DFT results

Zr3Si3N8 (space group R-3m) by r²SCAN (remark: without LO-TO splitting) → top zone-centre optical mode 896 cm⁻¹
amorphous SiO2/HfO2 with an oxide layer of 50% Be and 50% Y by r²SCAN (remark: a learned potential made the glass) → threshold voltage shift -0.148 V, change in thickness on adding the layer 1.81 Å, energy per cation with respect to the bulk crystalline oxide 0.121 eV
CsSb (cesium monoantimonide) (space group P2$_{1}$2$_{1}$2$_{1}$) by r2SCAN+rVV10 and r2SCAN → maximum longitudinal piezoelectric stress coefficient 0.08 C m⁻², maximum longitudinal piezoelectric coefficient d$_{33}$* 5.2 pC/N, maximum shear piezoelectric charge constant 19.6 pC/N, unsigned hydrostatic piezo coefficient d$_{h}$ 0.0 pC/N, maximum g$_{33}$ over all directions 58.9 mV m/N, max. thickness-mode k² 0.4 %
Ba$_{2}$MnTiO$_{6}$ (space group R3m) by r²SCAN → computed energy band gap 2.36 eV
Ba3Al2Si2 (space group Immm), (013) surface, ending in Ba over Al by r²SCAN → workfunction 1.86 eV
Sr$_{7}$SnP$_{6}$ (space group Ibam) by r2SCAN+rVV10 → V$_{zz}$(Sn) 8.61 ×10²¹ V/m², quadrupole asymmetry parameter for tin 0.29
CsK$_{2}$CoO$_{2}$ (space group I4/mmm) by mBEEF → maximum local spin moment 1.796 μ_B
Sc$_{4}$CuAg$_{3}$ (space group P4/mmm) by r²SCAN → mean net atomic charge of Sc from Bader analysis 1.53 e, mean net atomic charge of Cu from Bader analysis -1.57 e, mean net atomic charge of Ag from Bader analysis -1.52 e
ordered Sn$_{0.5}$Ge$_{0.5}$O$_{2}$ (space group I4$_{1}$md), point defect $\mathrm{V_{Sn}}$, in the growth that favours it most by r2SCAN with HSE06 band edges → formation energy at the VBM for charge state -3 14.02 eV, formation energy at the VBM for charge state -4 16.53 eV
Sc$_{6}$AgTe$_{2}$ (space group P$\bar{6}$2m), neutral point defect $\mathrm{Ag_{Sc}}$ (4-fold site), 27-atom cell by HSE06 → density of electronic states g(E) within roughly 0.4 eV on either side of the Fermi level 0.685 states/eV per atom
Sc$_{2}$Rh$_{4}$ZnIn (space group P4/mmm) by r²SCAN → nearest-neighbour Rh–Zn distance 2.70 Å, nearest-neighbour Sc–Rh distance 2.70 Å, nearest-neighbour Rh–In distance 2.75 Å
NbPt$_{4}$ (space group Imma) by r²SCAN → mean atomic volume 15.9 Å3/atom
Fe$_{2}$Rh (space group P4/mmm) by r²SCAN → magnetization 2.13 T, spin polarisation at the Fermi level -39 %
BAl$_{3}$Sb$_{4}$ (space group P$\bar{4}$m2) by HSE06@PBE → computed E$_{g}$^dir 0.801 eV
C$_{20}$H$_{18}$N$_{4}$O$_{15}$P$_{2}$V$_{4}$ (space group P$\bar{1}$) by r2SCAN+rVV10 → convex hull distance ΔE$_{hull}$ 179 meV atom⁻¹, cohesive energy 5.38 eV per atom, ρ$_{calc}$ 2.10 g/cm3
WO(PO4) (space group P212121) by r2SCAN+U → electron band mass 1.30 mₑ
Sc$_{6}$ZnSb$_{2}$ (space group P$\bar{6}$2m) by r²SCAN → net magnetic moment μ 0.68 μB per atom
cotunnite hafnium oxide (space group Pnma), point defect $\mathrm{Li_{i}}$ by HSE06 → (0/+1) defect level above the top of the valence band 4.96 eV, (0/+1) defect level below the bottom of the conduction band 0.02 eV
Sr$_{5}$Ga$_{6}$O$_{14}$ (space group P2$_{1}$/c), point defect $\mathrm{Be_{i}}$ by r2SCAN, against HSE06's band edges → donor ionization energy 0.96 eV, depth of the deepest CTL from the closest band edge 0.96 eV
Ni$_{3}$PtCu (space group C2/m) by r²SCAN → Bader volume averaged over Ni sites 10.6 Å³, Bader volume averaged over Pt sites 16.6 Å³, Bader volume averaged over Cu sites 10.8 Å³
Y2Cu3Ga5 (space group Ibam) by r²SCAN → λ at the reflectance dip 620 nm, dip reflectance 48 %
RhVO$_{4}$ (rhodium vanadate) (space group Pnc2) by r²SCAN → E$_{f}$ -1.84 eV per atom
Fr$_{2}$LiCr$_{3}$F$_{12}$ (space group R$\bar{3}$m) by r2SCAN+U → number of electrons in occupied 3d states per Cr atom 3.9, band center ε_3d − E$_{VBM}$ of occupied Cr states -2.24 eV, number of electrons in occupied 2p states per F atom 5.7, band center ε_2p − E$_{VBM}$ of occupied F states -3.68 eV
Hg$_{5}$Tl$_{2}$Te (space group Cm) by r²SCAN → mean net atomic charge of Hg from Bader analysis -0.05 e, mean net atomic charge of Tl from Bader analysis 0.39 e, mean net atomic charge of Te from Bader analysis -0.53 e
KU$_{2}$Se$_{6}$ (space group Pnma) by r2SCAN+rVV10 → weighted surface energy of the Wulff shape 0.40 J/m2, percentage of total facet area from the dominant form in the equilibrium morphology 60 %, flatness of the equilibrium crystal shape 1.53, elongation of the Wulff polyhedron 2.1, degree of sphericity of the equilibrium crystal habit 0.80, E$_{form}$ (5 nm NP) -1.200 eV per atom
Ca$_{3}$SiO (space group Pnma), at 4.5 GPa by HSE06 → mean atomic volume 19.6 Å3/atom [lab value: Ca3SiO (Pnma) at ambient pressure: volume 20.98 Å³/atom (diffraction)]
Ba$_{3}$SeS$_{2}$ (space group P$\bar{3}$m1), holes by HSE06 with spin–orbit coupling → maximum power factor divided by relaxation time at 300 K with a Seebeck coefficient magnitude of at least 100 μV/K 11 ×10¹⁰ W/(m K² s)
ZnC4N2S4O8F12 (space group P21/c), (10-1) surface, ending in F (out of OF) over F (out of NF), C, F, O, SF, O, N (out of NF), CF, O (out of OF), F, O, S, Zn, S, O, F, OF, CF, NF, C, O, F, SF, O, O, SF, F, O, C, NF, CF, OF and F, from the bulk band edges by r2SCAN+rVV10 → surface IP 8.21 eV
Y$_{6}$Ni$_{2}$Pt (space group Immm) by r²SCAN → DOS at the Fermi level 0.73 per eV per atom
Cs$_{2}$Zn(N$_{3}$)$_{4}$ (space group Pca2$_{1}$) by r²SCAN → K/G 2.36, longitudinal acoustic velocity 2.61 km s⁻¹, shear-wave speed c$_{s}$ 1.36 km s⁻¹, average elastic wave velocity v$_{m}$ 1.52 km s⁻¹, Debye temperature 172 K, minimum lattice thermal conductivity 0.43 W/mK
HgAsS2 (space group C2) by HSE06 → computed energy band gap 1.83 eV
tetragonal copper cadmium germanium selenide, holes by r2SCAN with spin–orbit coupling (remark: The undoped crystal's own electrons and holes change the coefficient by 10 μV/K or more up to 10¹⁹ per cm³ at 300 K, up to 10¹⁹ at 600 K and up to 10²⁰ at 900 K, and the second set's often at heavier doping and lower temperature too. Those values, of which some even have their sign reversed, hang on the gap, and on giving electrons and holes the same relaxation time. r2SCAN usually makes a gap too narrow. HSE06 gives these bands a gap of 0.82 eV) → maximum S²σ/τ at 300 K 13 ×10¹⁰ W/(m K² s), maximum S²σ/τ at 600 K 41 ×10¹⁰ W/(m K² s), maximum S²σ/τ at 900 K 68 ×10¹⁰ W/(m K² s)